Calculated properties

Experiment gives unstrained Ba2ZrO4 (I4/mmm) a volume of 17.16 Å³/atom (diffraction). At the DFT (LDA) level, Ruddlesden-Popper Ba2ZrO4 in I4/mmm (+3% uniaxial strain along [001]) shows a volume of 16.4 Å3/atom.
At the DFT-PBEsol level, Lu2OSeF2 in R-3m, no. 166 (biaxially strained by -1% in the (11-20) plane) shows a volume of 14.3 Å3/atom.
At the r²SCAN+D3(BJ) level, AgBrCl in P21/m, no. 11 shows a volume of 25.7 Å3/atom.
At the DFT (r2SCAN) level, Ca3Rh4Ge4 in Immm, no. 71 shows a volume of 19.5 Å3/atom.
At the DFT (r2SCAN) level, SrAuSF in Cmme, no. 67 shows a volume of 19.7 Å3/atom.
As measured, K2PdF6 (P-3m1) has a volume of 14.68 Å³/atom (diffraction). At the DFT (r2SCAN) level, potassium hexafluoropalladate(IV) (K2PdF6) in P-3m1, no. 164 shows a volume of 14.5 Å3/atom.
In experiments on La2Zr2O7 (Fd-3m), the volume is 14.35 Å³/atom (diffraction). According to r²SCANh, lanthanum zirconate pyrochlore has a volume of 14.3 Å3/atom.
At the MACE-MPA-0 (machine-learned potential) level, Cd2HgZnS4 in Pmm2, no. 25 shows a volume of 24.8 Å3/atom.
At the r²SCAN+rVV10 level, ZnNi3S4 in P3m1 shows a volume of 15.2 Å3/atom.
At the DFT (r2SCAN) level, MgHfRuPt in F-43m, no. 216 shows a volume of 16.2 Å3/atom.
When unstrained MoIr3 (P63/mmc) is measured, the volume is 14.29 Å³/atom (diffraction). According to hybrid DFT (HSE06), MoIr3 in P63/mmc, no. 194 (biaxially strained by +1.5% in the (0001) plane) has a volume of 14.4 Å3/atom.
At the hybrid DFT (HSE06) level, In2AlBSb4 in Amm2 shows a volume of 28.9 Å3/atom.